| crystal | space group | case | functional | volume [Å³/atom] | experiment |
|---|---|---|---|---|---|
| C₄H₂N₂O₂STl₂ | P2₁/c, no. 14 | - | r2SCAN+rVV10 | 13.7 | volume 14.26 Å³/atom (300 K, diffraction) |
| Cl₆CsCuNi | C2, no. 5 | - | r2SCAN+U+rVV10 | 28.2 | - |
| Dy₃S₈Tl₄Tm | R3̄m, no. 166 | - | r2SCAN+rVV10 | 25.4 | - |
| As₂Ir₂Sr | P3₂21, no. 154 | - | r²SCAN | 20.7 | - |
| Nb₂Zn | I4/mmm, no. 139 | - | r²SCAN | 16.7 | - |
| Ag₂O₄PbSn | P6̄m2, no. 187 | - | r²SCAN | 16.7 | - |
| MgO | - | +1% uniaxial strain along [001] | rigid-ion Morse (force field) | 9.6 | unstrained MgO (Fm-3m): volume 9.34 Å³/atom (300 K, diffraction) |
| F₆FeY | Fm3̄m, no. 225 | - | PET-OMat-S (machine-learned potential) | 17.7 | - |